Calculated properties

## InSbSiO6 (space group P312)
HSE06 results
volume: 11 Å³/atom

## Pu3Br3Cl5 (space group P-62m, #189)
r2SCAN+rVV10 results
volume: 34 Å³/atom

## Fe5Co6Ga (space group Immm, #71)
r2SCAN results
volume: 11 Å³/atom

## Mg6GeO8 (space group Fm-3m), at 6 GPa
PET-OMat-S (machine-learned potential) results
volume: 10 Å³/atom

## RuIrNi4Al2C (space group P4/mmm, #123)
r2SCAN results
volume: 12 Å³/atom

## hexagonal WSi2 (space group P6222, #180), uniaxial strain ∥ [0001]: +2%
vdW-DF3-opt1 results
volume: 14 Å³/atom
measured: unstrained WSi2 (I4/mmm): volume 13.48 Å³/atom (diffraction)

## γ-TeO2 (space group P212121), -2% uniaxial strain along [001]
HSE06 results
volume: 16 Å³/atom
measured: unstrained TeO2 (P212121): volume 15.23 Å³/atom (diffraction)

## SrAl2O4 (space group Ama2, #40)
r2SCAN results
volume: 14 Å³/atom
measured: SrAl2O4 (P21): volume 13.71 Å³/atom (diffraction)

## Ba3IrIn3 (space group C2/m)
r2SCAN results
volume: 35 Å³/atom

## Ni6IrZn (space group P4/mmm)
r2SCAN results
volume: 11 Å³/atom

## TlAlSnTe3 (space group Cmcm)
r2SCAN+rVV10 results
volume: 33 Å³/atom

## CaEuAuAs (space group F-43m, #216)
r2SCAN results
volume: 25 Å³/atom

## Zr4CN3 (space group Pm-3m, #221)
PBEsol results
volume: 12 Å³/atom

## shandite-type Rh3Sn2S2, spin-unpolarized
r2SCAN+rVV10 results
volume: 18 Å³/atom

## PtNi2Si4 (space group R-3m)
r2SCAN results
volume: 14 Å³/atom

## Mg2Co2Ga3 (space group C2/m, #12)
PBEsol results
volume: 15 Å³/atom

## α-HgS, under an applied pressure of 1.5 GPa
HSE06+D3 results
volume: 23 Å³/atom
measured: HgS (P3221) at ambient pressure: volume 23.55 Å³/atom (diffraction)

## Ta8Co (space group I4/mmm, #139), -3% equibiaxial strain in (001)
EAM (force field) results
volume: 17 Å³/atom

## Hf6Fe16Si7 (space group Fm-3m, #225)
r2SCAN results
volume: 13 Å³/atom

## Ba(BF4)2 (space group R-3m, #166)
r2SCAN results
volume: 13 Å³/atom
measured: Ba(BF4)2 (C2/m): volume 12.61 Å³/atom (200 K, diffraction)

## ScIn3N4 (space group Pm-3m)
r2SCAN results
volume: 12 Å³/atom

## Cu2ZnGeTe3S (space group Cm, #8)
HSE06 results
volume: 25 Å³/atom

## CrTi4S8 (space group R-3m, #166)
r2SCAN results
volume: 19 Å³/atom

## wurtzite BP
PBEsol results
volume: 12 Å³/atom
measured: BP (F-43m): volume 11.77 Å³/atom (diffraction)